Calculated properties

Formula, measured, Functional, Electrons' onset of fast impact ionisation by G0W0 [eV], "Calculated band gap by G0W0, as the ionisation rates use it [eV]", Holes' onset of fast impact ionisation by G0W0 [eV], Lifetime of electrons 15 eV above the conduction bottom by G0W0 [fs]
FeSi-type RuGe, "band gap = 0.15 eV (B20 cubic, ceramic, electrical resistivity)", G₀W₀@r²SCAN, 2.06, 0.29, 1.6, 0.61